rhombohedral TiBaO3, -0.5% axial strain in the [0001] direction; PBE (remark: doubtful); ε(0) 33.1 [expt.: unstrained TiBaO3 (trigonal perovskite, R3m): static permittivity = 500 (173 to 203 K, approximate, below 100 MHz)]
zircon-type VLuO4 (I41/amd); PBEsol; lattice constant a 7.018 Å; lattice constant c 6.187 Å; ρ_calc 6.320 g cm⁻³; average nearest-neighbor distance 1.798 Å [expt.: a = 7.027, c = 6.231 Å (295 K, powder XRD), density = 6.23 g/cm³ (zircon type)]
RhK3H6F12 (R-3); r2SCAN+rVV10; average volume per atom 12.0 Å³/atom
La2CaTe4 (I-42d); r2SCAN+rVV10; magnetic moment per atom 0.00 Bohr magnetons per atom
TaCuAl (Cmcm); r²SCAN; E_f -0.33 eV atom⁻¹
cubic CrSr2SbO6; r2SCAN+rVV10; ρ_calc 6.08 g cm⁻³; cohesive energy 5.39 eV atom⁻¹
Ba2Si (Pnma); HSE06; magnetic moment per atom 0.00 Bohr magnetons per atom
BiBa2ScO6 (P4/mmm); PBE; theoretical energy band gap 0.00 eV
NOClF4 (Cm); r2SCAN+D4; E_f -0.61 eV atom⁻¹
GaSCl (Pnnm); r2SCAN+D4; theoretical Kane parameter E_p for the transition across the lowest direct bandgap 0.00 eV
PbO (Ibam); r2SCAN+rVV10; ρ_calc 9.58 g cm⁻³; energy above the convex hull of competing phases 9 meV atom⁻¹; cohesive energy 4.24 eV atom⁻¹ [expt.: PbO (litharge, P4/nmm): density = 9.14 g/cm³ (printed as specific gravity); PbO (phase not stated): cohesive energy = 662 kJ/mol (heats of formation)]
PdTe2 (P-3m1); PBEsol; E_f -0.37 eV atom⁻¹ [expt.: formation enthalpy = -75.75 kJ/mol (298.15 K, solution calorimetry)]
GaAgSiS4 (I-4); PBEsol, quasi-harmonic to first order; direction-averaged linear CTE at 300 K from PBEsol 9.7 10⁻⁶/K; GGA-PBEsol mean Grüneisen coefficient at 300 K 0.72; thermal pressure coefficient αK_T at 300 K (PBEsol) 1.22 MPa/K; (1/a)(da/dT) at 300 K from PBEsol 18.2 10⁻⁶/K; α_b (300 K, PBEsol) 18.2 10⁻⁶/K; c-axis coefficient of thermal expansion α_c at 300 K calculated with PBEsol -7.2 10⁻⁶/K
rock-salt SrSe (Fm-3m), at 2 GPa; PBEsol; polycrystalline Poisson's ratio ν (Hill average) 0.255; polycrystalline longitudinal elastic wave velocity v_l 4.465 km s⁻¹; transverse wave speed c_T in a polycrystalline solid 2.561 km s⁻¹; Debye temperature from elastic constants 277.4 K
CaCN2 (R-3m), (0001)-plane biaxial strain: +1.5%, cell clamped out of plane; PET-MAD-S 1.6 (machine-learned potential) (remark: without LO-TO splitting); highest-frequency Γ mode without LO–TO splitting 1986 cm-1 [expt.: unstrained CaCN2 (R-3m): highest zone-centre phonon = 2031 cm⁻¹ (powder, IR absorption)]
CaCoSi2O6 (C2/c); PBE+U; ρ_calc 3.61 g cm⁻³